CsTlThBr6 in P-31c | r2SCAN+rVV10 | hull distance: 74 meV per atom | E_coh: 3.78 eV/atom | density: 4.69 g/cm^3 | ΔH_f (incl. SOC): -1.721 eV/atom
AgP15 in P-1, at 300 K | r2SCAN+rVV10 | ω at 50% κ_ph accumulation (100 nm grains): 164 cm⁻¹ | ω at 90% κ_ph accumulation (100 nm grains): 232 cm⁻¹
Ta8CN7 in Fm-3m, (111) surface, ending in 4 Ta over CN3 and, on the other side, ending in 4 N over 4 Ta | r2SCAN | mean direction-averaged surface stress (tensile positive): 0.1 N/m
Y4AlSi3 in Pmm2 | r2SCAN | color coordinate L*: 71 | CIELAB a* (+ red, − green): 0.00 | b* (CIELAB color): 0.00 | C*_ab: 0.00
Ag₃Ca₄Cu₃Ga₂ in R3̄m, no. 166, 1 + 1 superlattice | PBEsol | theoretical E_g: 0.0 eV
HNaSe₂ in P1, no. 1 | r2SCAN | electron effective mass along a direction 3° from [100]: 0.13 m0 | electron effective mass at 4° from the normal to the ac plane: 3.2 m0
ClCsORb₂ in Amm2, no. 38 | r2SCAN+rVV10 | average Bader charge of Cs: 0.76 e | average Bader charge of Rb: 0.80 e | average Bader charge of O: -1.50 e | average Bader charge of Cl: -0.86 e
Ni₂Si₄SrY in Amm2, no. 38 | r2SCAN | color coordinate L*: 71 | CIELAB a* (+ red, − green): 1 | b* (CIELAB color): 2 | C*_ab: 2
Ac2MgH8 in Imm2 | r2SCAN | m*_h,∥c: 0.38 m0 | hole effective mass along the a axis: 0.72 m0 | b-axis hole effective mass: 0.87 m0
CuAlTe2 in I-42d | LDA | theoretical widest band gap in the vicinity of the Fermi level: 1.200 eV | theoretical occupied-unoccupied gap: 1.200 eV; vs measured: band gap 2.06 eV (chalcopyrite, 300 K)
barium hexafluoridoplatinate(IV) in R3̄m, no. 166 | optPBE-vdW (remark: without LO-TO splitting) | ω_max(Γ): 570 cm⁻¹
Ti3O3N2 in Cm | r2SCAN | Ti a-axis RMS displacement at 298 K: 0.061 Å | u_rms(Ti) along b at 298 K: 0.063 Å | square root of the c-axis mean-square displacement (MSD) of Ti at 298 K: 0.064 Å | O a-axis RMS displacement at 298 K: 0.069 Å | u_rms(O) along b at 298 K: 0.100 Å | square root of the c-axis mean-square displacement (MSD) of O at 298 K: 0.067 Å
La4AgSnO in Cmcm | r2SCAN | electronic density of states at the Fermi level N(E_F): 0.49 per eV per atom
LiNPaS in R3̄m, no. 166 | r2SCAN | average Bader charge of Li: 0.87 e | average Bader charge of Pa: 2.31 e | average Bader charge of N: -1.66 e | average Bader charge of S: -1.52 e
AlAu₄Cu₅ in P1̄, no. 2 | r2SCAN | ρλ along the worst axis: 10.9 ×10⁻¹⁶ Ω m²
crystalline TaZr on amorphous HfO2 with 7 O/nm² between them | r2SCAN with HSE06 band edges (remark: a learned potential made the glass; doubtful) | barrier height Φ_Bp: 4.43 eV
zinc-blende boron monophosphide in F4̄3m, no. 216 | PET-MAD-S 1.6 (machine-learned potential) (remark: without LO-TO splitting) | ω_max(Γ): 804 cm⁻¹; vs measured: highest zone-centre phonon 794 cm⁻¹ (zinc blende, 300 K, Raman scattering)
ordered Ni₃Al₀.₅Ga₀.₅Si₂ in P6/mmm, no. 191 | HISS | min. optical phonon freq. at Γ (imag. as negative): 95.51 cm⁻¹
GdScGe in I4/mmm | HSE12s | theoretical E_g: 0.0 eV
Cs2SeI6 in Fm-3m | PBEsol (remark: doubtful) | average high-frequency dielectric constant: 7.099 | orientationally averaged refractive index in the long-wavelength limit: 2.664
ordered Hg₀.₅Cd₀.₂₅Zn₀.₂₅S in I4̄2m, no. 121, temperature: 300 | r2SCAN+rVV10 | max. principal κ_L (300 K, BTE, r2SCAN): 1.24 W m-1 K-1 | isotropic average of the lattice thermal conductivity tensor at 300 K without isotopic disorder (phonon Boltzmann equation, r2SCAN meta-GGA): 1.06 W m-1 K-1 | 4-phonon to total scattering rate ratio for heat-carrying modes (phonon BTE, r2SCAN, 300 K): 39.8 % | MFP below which phonons contribute 50% of κ_lat at 300 K (r²SCAN, BTE): 6.7 nm | κ_L along a at 300 K (BTE, r2SCAN): 1.24 W m-1 K-1 | lattice thermal conductivity along the b axis at 300 K (BTE, r2SCAN): 1.24 W m-1 K-1
Cu₂SiTe₃ in Cc, no. 9, copper on the silicon site | r2SCAN+rVV10 with HSE06 band edges (remark: further charges may be stable) | unpaired-spin count for q = -1: 2 | unpaired-spin count for q = -2: 1 | unpaired-spin count for q = -3: 0.00
AlY₂ in P6₃/mmc, no. 194 | r2SCAN | absorption cross section per particle volume (C_abs/V) for a small sphere immersed in water, 400 to 700 nm: 18 μm²/μm³ | absorption cross section per particle volume (C_abs/V) for a small sphere immersed in water, 700 to 1350 nm: 5.6 μm²/μm³
Cs₂F₆Th in Immm, no. 71 | HSE06 | theoretical direct band gap: 8.69 eV | theoretical electronic band gap E_g with SOC included: 8.34 eV | theoretical direct band gap with SOC: 8.54 eV